First-principles data

formula; space group; case; functional; remark; result; experiment
Zr3Be2B4; C2/m; -; DFT (r2SCAN); -; "number of electrons in occupied 4d states per Zr atom 2.9; occupied Zr 4d band center relative to the Fermi level -2.30 eV; number of electrons in occupied 2p states per B atom 2.5; occupied B 2p band center relative to the Fermi level -3.04 eV"; -
cubic RbH (110)/monoclinic HfS3 (001) interface; -; -; r2SCAN+rVV10; -; "work of interfacial separation 0.25 J/m2; shortest nearest-neighbour distance across the interface 3.30 Å; interface dipole (ID) -1.33 eV"; -
CaV4O9; P4/n; Ca 2p core level, reference: calcium, in space group 225; DFT (r2SCAN); -; "core-level binding energy referenced to the VBM 346.06 eV; core-level binding energy shift -0.14 eV; initial-state term of the binding energy shift ΔE_B -2.81 eV; screening contribution to ΔE_B 2.67 eV"; -
sinoite (Si2N2O); -; -; DFT (r2SCAN); -; "a-axis length 8.888 Å; lattice parameter b 5.501 Å; lattice constant c 4.856 Å; mass density 2.803 g/cm^3; mean distance to the closest neighbouring atom 1.663 Å"; a = 8.891, b = 5.478, c = 4.83 Å (diffraction, on the paper's own axes), density = 2.81 g/cm³ (orthorhombic, theoretical density)
TiTa5Fe6; Immm; -; DFT (r2SCAN); -; E_form -0.1 eV/atom; -
SrGeTeO6; P312; hole transport; r2SCAN+SOC; The holes are so heavy that they may hop rather than move in bands, which the calculation assumes; "thermopower S with 1e+18 carriers/cm³ at 900 K 917 uV/K; thermopower S with 1e+19 carriers/cm³ at 900 K 718 uV/K; thermopower S with 1e+20 carriers/cm³ at 900 K 520 uV/K; thermopower S with 1e+21 carriers/cm³ at 900 K 322 uV/K"; -
R-3c Ni3C(10-14) on P-4m2 AlGaAs2(112) [zincblende (110)]; -; -; r2SCAN+rVV10 with HSE06 band edges; this method failed a lab check: a barrier's change between two metals on one substrate; "electron Schottky barrier 0.895 eV; hole Schottky barrier 0.855 eV"; -
C15 Laves phase CeRh2; -; -; DFT (r2SCAN); -; "shear modulus μ 50.5 GPa; modulus of elasticity 136 GPa; Poisson's ratio ν 0.35; mass density 10.6 g/cm^3; B 146 GPa; universal anisotropy index A^U 0.85"; bulk modulus = 70 GPa (approximate value)